With r2SCAN+U+rVV10, we obtain for NaMnVBr6 (space group C2) (remark: the magnetic order is undecided) a highest magnetic moment on any atom of 4.56 Bohr magnetons, a magnetization of 0.33 T and a magnetic energy difference ΔE = E_other − EFM (lowest-energy other order) of 0.0 meV per magnetic atom. Calculations on monoclinic sodium zirconium oxide Na2ZrO3 (space group C2/m) with r2SCAN+rVV10 yield an electron density-of-states effective mass of 1.25 m₀, an electron effective mass in the lightest direction of 0.99 m₀, a heaviest principal electron mass of 1.98 m₀, an energy separation to the next conduction band at the CBM of 0.79 eV, a hole density-of-states effective mass of 10.01 m₀ and a smallest principal effective mass of holes of 3.20 m₀. Calculations on cubic sodium iodide NaI (space group Fm-3m) (under 1 GPa) with HSE06@PBE yield a computed electronic band gap of 4.82 eV. As measured, NaI (Fm-3m) at ambient pressure has a band gap of 5.9 eV (300 K, Tl-activated scintillator). Calculations on tetragonal Nb2CrAu2 intermetallic (space group I4/mmm) with DFT-r2SCAN yield a magnetic moment of 0.00 Bohr magnetons per atom. Calculations on a sheet of WSSe (space group R3m) (1 layer) with PET-OMAD-S+D3(BJ) (machine-learned potential) yield an energy of cleavage of 0.94 J/m². With r2SCAN+rVV10, we obtain for CsTl2VO4 (space group P21/m) a cell volume per atom of 20.6 Å^3/atom. Calculations on rhombohedral thallium bismuth selenide TlBiSe2 (space group R-3m) with HSEsol yield a computed smallest direct gap of 0.39 eV, a density ρ of 8.19 g/cc and a decomposition energy (negative if stable) of -47 meV per atom. Calculations on La5Cr3Tc3O18 (space group Cm) with DFT-r2SCAN yield a magnetic moment of 0.00 Bohr magnetons per atom. With HSE06+D3, we obtain for monoclinic cadmium indium telluride Cd7In2Te10 (space group C2) a computed electronic band gap of 1.65 eV. With DFT-PBEsol, we obtain for tetragonal technetium zinc silicide Tc2ZnSi2 (space group I4/mmm) a cell volume per atom of 13.1 Å^3/atom. With PBEsol interface line-up with HSE06 oxide band edges, we obtain for the WC/2.1 nm HfO2/0.5 nm SiO2 gate stack (cap plane: 1 Sc, O plane: 3 C) an effective metal work function of 4.73 eV. Calculations on rhombohedral nickel telluride Ni2Te (space group R-3m) with DFT (LDA) yield a computed electronic band gap of 0.00 eV. Calculations on Gd4NH4 (space group P-3m1) with DFT-r2SCAN yield a density ρ of 7.67 g/cc, a decomposition energy (negative if stable) of 27 meV per atom, an E_coh of 4.22 eV atom⁻¹ and a N(EF) of 0.20 per eV per atom. Calculations on cubic LiMgPtIn intermetallic (space group F-43m) with DFT-r2SCAN yield a r2SCAN resistivity of a square wire of width 8 nm at room temperature of 18.5 μΩ·cm. With DFT-PBEsol, we obtain for Nb2CSi (space group P-6m2) a Debye characteristic temperature from elastic data of 471.1 K. With r2SCAN+rVV10, we obtain for Ta3WTe2 (space group P4mm) a magnetic moment of 0.00 Bohr magnetons per atom. With HSE06@PBE, we obtain for NaCl-type BaSe (+1% biaxial (001) strain at constant perpendicular cell length) a computed electronic band gap of 2.73 eV. In experiments on unstrained BaSe (NaCl type, Fm-3m), the band gap is 3.42 eV (single crystal, 2 K, indirect, X conduction band to Gamma valence band). With evGW0 from r2SCAN, we obtain for monoclinic sodium titanium oxide Na2TiO3 (space group C2/m) a smallest direct gap from eigenvalue self-consistent GW0 of 6.09 eV. Calculations on monoclinic RuRbOF4 (space group C2/m) with r2SCAN+rVV10 yield a highest magnetic moment on any atom of 1.29 Bohr magnetons, a magnetization of 0.00 T and a magnetic energy difference ΔE = E_other − EFM (lowest-energy other order) of -264 meV per magnetic atom. Calculations on tetragonal calcium zinc nitride Ca2ZnN2 (space group I4/mmm) with PET-OMat-S (machine-learned potential) yield a cell volume per atom of 16.4 Å^3/atom. Experimentally, it has a volume of 16.26 Å³/atom (diffraction). Calculations on BeSO4 (space group I-4) with DFT (LDA) yield a me* of 0.61 m₀. With r2SCAN+U+rVV10, we obtain for trigonal sodium manganese titanium iodide NaMnTiI6 (space group P312) a cell volume per atom of 35.4 Å^3/atom. Calculations on tetragonal Zn2RbPPo (space group I4mm) with DFT-r2SCAN yield a cell volume per atom of 27.0 Å^3/atom. Calculations on TlF-I (space group P4/nmm) with rev-vdW-DF2 yield an exfoliation energy (E_exf) of 13.8 meV/Å^2. With r2SCAN+rVV10, we obtain for Cs2TlBiBr6 (space group Fm-3m) a cell volume per atom of 41.2 Å^3/atom. Calculations on Lu2NiPd (space group R-3m) with DFT-r2SCAN yield a cell volume per atom of 18.8 Å^3/atom. Calculations on RbN3 (space group R-3m) with DFT-PBEsol (remark: without LO-TO splitting) yield a highest optical phonon frequency at Γ of 2188 cm-1. Experiment gives RbN3 (I4/mcm) a highest zone-centre phonon of 2008 cm⁻¹ (infrared). With DFT-r2SCAN, we obtain for Ba2NiPdH6 (space group Fm-3m) a density ρ of 6.14 g/cc, a decomposition energy (negative if stable) of 37 meV per atom, an E_coh of 3.16 eV atom⁻¹ and a N(EF) of 0.20 per eV per atom. Calculations on a 2D form of rhombohedral BiSbSe2Te (space group R3m) (layer count 2) with PET-OMAD-S+D3(BJ) (machine-learned potential) yield an energy of cleavage of 0.71 J/m². Calculations on tetragonal rhodium telluride Rh5Te (space group P4/nmm) with DFT-PBE yield a density ρ of 9.93 g/cc, a decomposition energy (negative if stable) of 24 meV per atom, an E_coh of 5.26 eV atom⁻¹ and a N(EF) of 0.89 per eV per atom. Calculations on rhombohedral NaNCO (space group R3m) (-1.2% (0001) biaxial strain) with HSEsol yield a computed lowest direct band-gap energy E_dir of 6.086 eV. With r2SCAN+rVV10, we obtain for CuCd2I5 (space group Cmcm) a density ρ of 5.51 g/cc, a decomposition energy (negative if stable) of 38 meV per atom and an E_coh of 2.30 eV atom⁻¹.